- CdFePt2 [P4/mmm]: DFT (PBEsol) (remark: without LO-TO splitting) highest-frequency Γ mode without LO–TO splitting 259 cm^-1
- Bi4Ni4Ti3 [I-42m]: DFT (r2SCAN) (remark: without LO-TO splitting) highest-frequency Γ mode without LO–TO splitting 257 cm^-1
- AgGeHgNaSSe3 [P1], (010) in-plane biaxial strain of +2%, no out-of-plane cell relaxation: DFT (r2SCAN) (remark: without LO-TO splitting) highest-frequency Γ mode without LO–TO splitting 350 cm^-1
- Cs2F6HgNa [Fm-3m]: DFT (r2SCAN) (remark: has imaginary modes; without LO-TO splitting) highest-frequency Γ mode without LO–TO splitting 417 cm^-1
- ordered AlAs0.8Sb0.2 [I-4m2]: DFT (PBEsol) (remark: without LO-TO splitting) highest-frequency Γ mode without LO–TO splitting 373 cm^-1
- LaNbO3(TeO3) [P-1]: DFT (r2SCAN) (remark: without LO-TO splitting) highest-frequency Γ mode without LO–TO splitting 896 cm^-1
- hcp Mg [P63/mmc]: vdW-DF-cx (remark: without LO-TO splitting) highest-frequency Γ mode without LO–TO splitting 245 cm^-1 [expt.: highest zone-centre phonon = 7.23 THz (hcp, 290 K, Γ3+ mode, from force-constant fit to measured phonon data)]
- InAl3P3As [Amm2], at 1 GPa: DFT (PBEsol) (remark: without LO-TO splitting) highest-frequency Γ mode without LO–TO splitting 421 cm^-1
- AgNdNi4 [F-43m]: DFT (PBEsol) (remark: without LO-TO splitting) highest-frequency Γ mode without LO–TO splitting 314 cm^-1
- La2PdTe [R-3m]: DFT (r2SCAN) (remark: without LO-TO splitting) highest-frequency Γ mode without LO–TO splitting 131 cm^-1
- tetragonal zircon BiO4V [I41/amd], +1.5% axial strain in the [001] direction: DFT (PBEsol) (remark: without LO-TO splitting) highest-frequency Γ mode without LO–TO splitting 858 cm^-1 [expt.: unstrained BiO4V (I41/amd): highest zone-centre phonon = 858 cm⁻¹ (Raman)]
- F4Fr2Zn [I4/mmm]: hybrid DFT (HSE06) (remark: without LO-TO splitting) highest-frequency Γ mode without LO–TO splitting 396 cm^-1
- double perovskite Ca2FeO6Sb: r2SCAN+U (remark: without LO-TO splitting) highest-frequency Γ mode without LO–TO splitting 731 cm^-1
- As4Ba2Ga2Sr [C2/m]: r2SCAN+rVV10 (remark: without LO-TO splitting) highest-frequency Γ mode without LO–TO splitting 248 cm^-1
- CdGeRu3Si [I4/mmm]: PET-OMat-S (machine-learned potential) (remark: without LO-TO splitting) highest-frequency Γ mode without LO–TO splitting 308 cm^-1
- B2LaRu2 [I4/mmm]: PET-OMAD-S (machine-learned potential) (remark: without LO-TO splitting) highest-frequency Γ mode without LO–TO splitting 556 cm^-1